DFT results

At the PET-OMat-S (machine-learned potential) level, ScCoIr2B2 [Cccm] (-1% biaxial strain in the (010) plane) shows a lowest ω_opt(Γ) (< 0 if imaginary) of 38.77 cm-1.

At the HSE level, H4SnNI3 [R3] (lattice parameters set to H4SnNBr3 values) shows a lowest ω_opt(Γ) (< 0 if imaginary) of 32.11 cm-1.

At the r²SCAN level, chalcopyrite MgSiN2 (under an applied pressure of 10 GPa) shows a lowest ω_opt(Γ) (< 0 if imaginary) of 317.1 cm-1, a mean κ_lat (T = 300 K) of 77.66 W/m-K, a κL (⊥ c, 300 K) of 81.27 W/m-K, a lattice thermal conductivity in the c direction at 300 K of 70.46 W/m-K and an average κL at 300 K (isotopically pure) of 83.41 W/m-K. When MgSiN2 (Pna21) at ambient pressure is measured, the thermal conductivity is 23 W/(m K) (polycrystal, 300 K), the thermal conductivity is 23 W/(m K) (ceramic, 300 K) and the thermal conductivity is 21.9 W/(m K) (ceramic).

According to GGA-PBEsol, ordered Mg0.5Cd0.5O [R3m] ((0001) biaxial strain, ε = +2.4%) has a lowest ω_opt(Γ) (< 0 if imaginary) of 91.70 cm-1, a mean κ_lat (T = 300 K) of 20.07 W/m-K, a κL (⊥ c, 300 K) of 23.24 W/m-K and an average κL at 300 K (isotopically pure) of 21.35 W/m-K.

According to r²SCAN, Na3BiSe4 [Cmmm] (remark: doubtful: it relaxed to a cell whose proportions differ from the given one's by over 8%) has a lowest ω_opt(Γ) (< 0 if imaginary) of 49.16 cm-1.

At the PET-MAD-S 1.6 (machine-learned potential) level, BaSc4Al5 [P4/mmm] shows a lowest ω_opt(Γ) (< 0 if imaginary) of 69.78 cm-1.

At the r²SCAN level, In3Al2AsSb4 [R3m] (at 4.5 GPa) shows a lowest ω_opt(Γ) (< 0 if imaginary) of 23.22 cm-1.

According to PET-OMAD-S (machine-learned potential), TiTa2Pt [Ama2] has a lowest ω_opt(Γ) (< 0 if imaginary) of 95.86 cm-1.

According to r²SCAN, RbSnAlF6 [P1] (remark: doubtful: this method may have relaxed the cell to another structure than the given one) has a lowest ω_opt(Γ) (< 0 if imaginary) of 26.51 cm-1 and a one-third of the trace of the high-frequency dielectric tensor of 2.372.

According to MACE-MPA-0+D3(BJ) (machine-learned potential), Ca3GeO [Imma] ((001) biaxial strain, ε = +0.75%) has a lowest ω_opt(Γ) (< 0 if imaginary) of -40.87 cm-1.

According to optPBE-vdW, Ru2Al3 [P-3m1] has a lowest ω_opt(Γ) (< 0 if imaginary) of 146.3 cm-1.

According to r²SCAN, BaRh2GaAs [I4mm] ((100) biaxial strain, ε = +0.5%) has a lowest ω_opt(Γ) (< 0 if imaginary) of 86.74 cm-1.